According to HSE06, tetragonal As1 Cd1 K1 (P4/nmm) has a calculated direct band gap of 0.90 eV.
At the r²SCAN+rVV10 level, orthorhombic Br3 Hg1 Tl1 (Pnma) shows a calculated direct band gap of 2.34 eV.
According to HSE06, ThTi2O6 (P-31m) has a calculated direct band gap of 5.00 eV, a calculated band gap with SOC of 4.83 eV, a mass density of 6.28 g/cm^3 and an energy relative to competing phases of 17 meV/atom. When ThTi2O6 (C2/m) is measured, the density is 6.08 g/cm³ (synthetic, solid-state reaction at 1610 C, X-ray diffraction).
At the HSE06 level, monoclinic Al3 O6 Rh1 (Cm) shows a calculated direct band gap of 3.91 eV.
At the HSE06 level, monoclinic Li₂SO₄·H₂O (P2₁) shows a calculated direct band gap of 7.85 eV.
According to PBE, PbFCl-type gadolinium oxychloride has a calculated direct band gap of 3.14 eV.
According to HSE06, KYSiSe4 (P21) has a calculated direct band gap of 3.18 eV.
According to HSE06, trigonal Cl6 Pb2 Ra1 (P321) has a calculated direct band gap of 4.12 eV.
According to PBE, rhombohedral Ba1 F1 Mn1 Sb1 (R3̄m) has a calculated direct band gap of 0.63 eV.
According to r²SCAN, orthorhombic lithium permanganate (LiMnO₄) (Cmcm) has a calculated direct band gap of 1.72 eV.
At the HSE06 level, KBeF3 (Pnma) shows a calculated direct band gap of 9.33 eV.
According to HSE06, NbSe2Cl2 (C2/m) has a calculated direct band gap of 1.37 eV.
At the HSE06 level, trigonal calcium magnesium nitride (CaMg₂N₂) (P3̄m1) shows a calculated direct band gap of 3.28 eV, a mass density of 2.97 g/cm^3 and an energy relative to competing phases of -46 meV/atom. When CaMg2N2 (P-3m1) is measured, the band gap is 3.2 eV (trigonal P-3m1, powder, 300 K, diffuse reflectance).
According to HSE06, SmSI (R-3m) (remark: 4f levels left out) has a calculated direct band gap of 3.56 eV.
According to HSE06, trigonal Cl1 Ga1 Sb1 (P3̄m1) has a calculated direct band gap of 0.97 eV.
At the HSE06 level, cubic S1 Se1 Tc1 (F4̄3m) shows a calculated direct band gap of 0.97 eV.
According to HSE06, triclinic potassium orthostannate (K₄SnO₄) (P1̄) has a calculated direct band gap of 4.13 eV.
At the HSE06 level, orthorhombic Cs2 S2 Zn1 (Ibam) shows a calculated direct band gap of 3.91 eV.
At the r²SCAN+rVV10 level, monoclinic Be1 Bi1 Cl5 (C2/m) shows a calculated direct band gap of 3.29 eV.
According to HSE06, LiTl2InCl6 (I4/m) has a calculated direct band gap of 4.68 eV.
According to HSE06+D3, orthorhombic lanthanum iodide (LaI₃) (Cmcm) has a calculated direct band gap of 2.74 eV, a calculated band gap with SOC of 2.14 eV, a mass density of 5.89 g/cm^3 and an energy relative to competing phases of -201 meV/atom. Measurements on LaI3 (Cmcm) find a band gap of 3.3 eV and a density of 5.63 g/cm³.
At the HSE06 level, Ag3CuS2 (Pmmn) shows a calculated direct band gap of 1.11 eV. As measured, Ag3CuS2 (room-temperature tetragonal, I41/amd) has a band gap of 1.05 eV (powder, 300 K, diffuse reflectance).
At the r²SCAN+rVV10 level, monoclinic Cl1 Hg2 O1 (C2/c) shows a calculated direct band gap of 2.23 eV.
According to HSE06, monoclinic F5 Hg2 Rh1 Se1 (Cm) has a calculated direct band gap of 2.42 eV.